crystal & symmetry & system & experiment & functional & remark & result \\
\hline
Tl2Rh2SnO6 & C2/m, no. 12 & - & - & r²SCAN & - & splitting of the top two valence bands 0.02 eV \\
KCuCl3 (potassium trichloridocuprate(II)) & P42/mbc, no. 135 & - & KCuCl3 (P21/c): volume 24.06 Å³/atom (diffraction) & r²SCAN+U & - & mean atomic volume 23.7 Å³/atom \\
Ca2Mg12In7 & P-3, no. 147 & - & - & r²SCAN & - & electric field gradient Vzz at Ca -0.58 ×10²¹ V/m²; ηQ(Ca) 0.00; magnitude of CQ(Ca) 0.575 MHz; highest ν_NQR(Ca) 0.123 MHz \\
La2O2Te (lanthanum oxytelluride) & I4/mmm, no. 139 & +1.5% uniaxial deformation along [110] & - & DD-RSH-CAM & - & computed direct band gap 3.209 eV \\
amorphous In2O3 & - & Pd on In's site, mean over sites & - & HSE & this method failed its lab check; a learned potential made the glass & effective Hubbard correlation energy U of the defect in the 0 charge state 0.27 eV; effective Hubbard correlation energy U of the defect in the -1 charge state 1.29 eV \\
Ca3Pd2In3 & P-62m & - & - & r²SCAN & - & R(450 nm) 59 %; R(550 nm) 59 %; R(633 nm) 61 %; R(650 nm) 62 % \\
Pd2TeSeS2 & P1 & +0.5% biaxial strain in the (001) plane & - & r²SCAN & - & mean atomic volume 23.1 Å³/atom \\
RaCa2Y6O12 & P-6, no. 174 & - & - & r²SCAN & - & electron density-of-states effective mass 0.96 mₑ; effective DOS Nc (T = 300 K) 2.4e+19 cm^-3; energy difference between the first and second conduction bands 0.95 eV; hole effective mass 6.4 mₑ; hole DOS mass mdh 10 mₑ; NV (300 K) 8e+20 cm^-3 \\
Ta27Se8S4 & C2/m & - & - & r²SCAN & - & calculated density 12.52 g/cm3; decomposition energy ΔEd (compound minus competing phases) 30 meV atom⁻¹; E_coh per atom 6.86 eV per atom; DOS at EF 0.46 per eV per atom \\
GeP (germanium monophosphide) & C2/m, no. 12 & - & - & r²SCAN+rVV10 & - & E_exf per unit area 18.4 meV Å⁻²; energy of exfoliation 60 meV atom⁻¹; ionization potential of the 2D sheet 5.94 eV; E_vac − E_CBM (monolayer) 3.96 eV \\
La2Fe3Al9 & C2/c & - & - & r²SCAN & - & avg. Bader vol. (La) 21.7 Å3; avg. Bader vol. (Fe) 21.8 Å3; avg. Bader vol. (Al) 15.1 Å3 \\
ZnBeO2 & Pna21, no. 33 & (100) face & - & r²SCAN & - & surface energy per unit area 1.20 J/m² \\
Au(H5O2)(NO3)4·H2O & C2/c, no. 15 & - & - & r²SCAN+rVV10 shifted to the HSE06 gap & - & RI (long-wavelength limit) 1.76; optical dielectric constant 3.11; refractive index at 589 nm 1.81; long-wavelength birefringence 0.154; birefringence at 589 nm 0.183; Abbe value 19 \\
ZrIrRhNi & Pmmm & - & - & HSE & doubtful: it includes the strain energy of another functional's geometry & formation energy -0.71 eV per atom \\
TaMoSi & P-62m, no. 189 & - & - & r²SCAN & - & basal-plane ρe-ph at 300 K 80.86 micro-ohm cm; phonon resistivity ρph parallel to c at T = 300 K 36.99 micro-ohm cm; total EPC strength λ 0.294; electronic mean free path ℓ at 300 K 5.508 nm \\
EuRhGe3 & I4mm & (001) surface, ending in half a plane of Eu over Rh & - & r²SCAN & - & vacuum work function 2.64 eV \\
bulk Janus 3R-molybdenum sulfoselenide & - & - & - & r²SCAN and r²SCAN+rVV10 & - & optical dielectric constant 12.6; ionic part of the relative permittivity 0.23; real part of the refractive index 3.55; optical birefringence 1.409; sub-gap reflectivity R 0.314; electronic polarisability 10.9 Å³ per formula unit \\
alpha-iron sesquioxide & - & - & - & r²SCAN+U & - & VB1–VB2 splitting in the spin channel of the VBM 0.15 eV \\
Ba2SrSeO6 & Fm-3m, no. 225 & - & - & r²SCAN & - & max. polar LO freq. 689 cm^-1 \\
chalcopyrite copper indium disulfide & I-42d, no. 122 & -3% (100) biaxial strain & - & r²SCAN & - & energy difference ΔE with respect to the unstrained lattice 9.368 meV atom⁻¹; mean in-plane stress (negative in compression) -2.402 GPa \\
B3PAsSb & Cm & +0.8% uniaxial strain along [100] & - & r²SCAN & - & cell length a 11.47 Å; lattice constant b 3.425 Å; unit-cell parameter c 4.868 Å; calculated density 5.003 g/cm3; mean nearest-neighbor separation 2.035 Å; smallest first-neighbour distance of antimony 2.214 Å \\
Sr4Ca3Sn3N2 & Cmmm & (010) surface, ending in N over SrCa and, on the other side, ending in Sr over Sn & - & r²SCAN & - & mean E_surf 0.63 J/m²; tensile surface stress averaged over both faces and all in-plane directions 1.0 N/m \\
AlInV2O8 & C2/m, no. 12 & - & - & revTPSS & doubtful: it includes the strain energy of another functional's geometry & enthalpy of mixing ΔH_mix from the Cmcm end members InVO4 and AlVO4 -4.954 meV atom⁻¹ \\
Mg2Au4ZnGe & R-3m, no. 166 & - & - & r²SCAN & - & computed band-gap energy 0.00 eV \\
Sc3RhZn3Ge2 & P-62m & - & - & r²SCAN & - & L* (CIELAB colour) 72; color coordinate a* 8; CIELAB b* -7; CIELAB chroma 11 \\
CsKPdCl4 & Pmmm & - & - & r²SCAN & - & lowest zone-centre optic mode frequency (negative when imaginary) 57.02 cm^-1; relative permittivity εr (electronic contribution, averaged over directions) 2.589; directionally averaged long-wavelength refractive index 1.609 \\
CrFeAs2 & Pnnm, no. 58 & - & - & r²SCAN & - & ρλ along the worst axis 28.9 ×10⁻¹⁶ Ω m²; spin polarization of the current 43 % \\
TlLaGeS4 & P21/m, no. 11 & - & - & r²SCAN+rVV10 & - & avg. Bader vol. (Tl) 30.1 Å3; avg. Bader vol. (La) 21.0 Å3; avg. Bader vol. (Ge) 12.1 Å3; avg. Bader vol. (S) 29.3 Å3 \\
Au2SnTe3 & Imm2, no. 44 & - & - & r²SCAN+rVV10 & - & electric field gradient Vzz at Sn -8.08 ×10²¹ V/m²; ηQ(Sn) 0.79 \\
FeAsO4 (iron(III) arsenate) & I41md, no. 109 & - & FeAsO4 (P21/c): volume 12.36 Å³/atom (diffraction) & HSE & doubtful: the run may have ended in a false, metastable or unconverged electronic or spin state & mean atomic volume 8.9 Å³/atom \\
Rb2LiIrH6 & P-3m1, no. 164 & - & - & r²SCAN shifted to the HSE06 gap with spin–orbit coupling & - & RI (long-wavelength limit) 1.75; optical dielectric constant 3.06; refractive index at 589 nm 1.79; long-wavelength birefringence 0.033; birefringence at 589 nm 0.038; Abbe value 30 \\
Y3MnInS7 & P63, no. 173 & at T = 300 K & - & r²SCAN & - & κL 1.2 W/(m K); isotope-pure lattice thermal conductivity (LTC) 1.2 W/(m K); polycrystalline lattice thermal conductivity (100 nm grain size) 0.97 W/(m K); phonon thermal diffusivity Dph 0.69 mm²/s; isochoric heat capacity per unit volume 1.76 MJ/(m³ K); heat-capacity-weighted anharmonic phonon linewidth as a percentage of frequency 3.1 \\